Computed values

Within r2SCAN, α-lithium metagallate is found to have a volume of 8.8 Å³ per atom. In experiments on LiGaO2 (Pna21), the volume is 10.75 Å³/atom (diffraction). trigonal Ti4Ta7C7F2 [P3m1] was studied in r2SCAN+rVV10, where its density equals 10.85 g/cm³, its energy above competing phases equals 1 meV/atom, its cohesive energy equals 7.91 eV/atom and its states at Fermi level equals 0.31 per eV per atom. Within PBE, hexagonal Gd-Os compound GdOs2 [P63/mmc] is found to have a shear modulus of 44.2 GPa and a Young's modulus of 124 GPa. Within PET-OMAD-S+D3(BJ) (machine-learned potential), an atomically thin sheet of gallium monoselenide (two layers, turned 180°, Se over a hollow) is found to have a binding energy of the two layers of 0.478 J/m². orthorhombic Ag-Al compound AgAl [Pmmn] was studied in WC, where its density of states within about 0.2 eV of the Fermi level equals 0.230 states/eV per atom and its mean Fermi velocity equals 9.285 10⁵ m/s. trigonal Au-Zn-Sn compound Au3Zn2Sn [P-3m1] was studied in r2SCAN, where its formation energy equals -0.10 eV per atom. Within SevenNet-l3i5 (machine-learned potential), monoclinic YSc6GaN8 (yttrium scandium gallium nitride) [Pm] is found to have a volume of 11.8 Å³ per atom. L12 hafnium trialuminide was studied in PBEsol, where its volume equals 16.6 Å³ per atom. rhombohedral PbCdSe2 (lead cadmium selenide) [R-3m] was studied in PW91, where its computed band gap equals 0.36 eV. Within r2SCAN, for the best-conducting or the mean polarisation, Li2PdCd [Fm-3m] is found to have an energy of the lowest plasmon for the best-conducting or the mean polarisation of 6.96 eV. tetragonal CeScSi (cerium scandium silicide) [I4/mmm] was studied in PBE, where its volume equals 23.8 Å³ per atom. When it is measured, the volume is 24.26 Å³/atom (diffraction). alpha′-Ag3In [Pm-3m] was studied in PBEsol, where its lowest optical phonon at the zone centre (negative if imaginary) equals 97.31 cm⁻¹, its electron-phonon coupling constant λ equals 0.300 and its electrons' mean free path at 300 K equals 18.58 nm. Within r2SCAN, hexagonal RbCaAs (rubidium calcium arsenide) [P63/mmc] is found to have a density of 3.13 g/cm³ and a cohesive energy of 2.73 eV/atom. rhombohedral ordered Hg0.5Zn0.5S [R3m] was studied in HSE06@PBE, where its computed smallest direct gap equals 1.410 eV. Within WC, rhombohedral calcium carbodiimide [R-3m] (-0.75% biaxial strain in the (0001) plane) is found to have a computed smallest direct gap of 4.201 eV. BaSn2Te2S [Pm] was studied in HSE06, where its computed band gap equals 0.76 eV.